| formula | conventional cell volume [Å³], measured |
|---|---|
| TbCuW2O8 (P-1, Z = 2, diffraction) | 300.6 |